DFT results

Compound  Symmetry  Functional  Volume [Å³/atom]  experiment
Sr₂NdTaO₆  No. 14  r2SCAN meta-GGA  15  volume 14.67 Å³/atom (diffraction)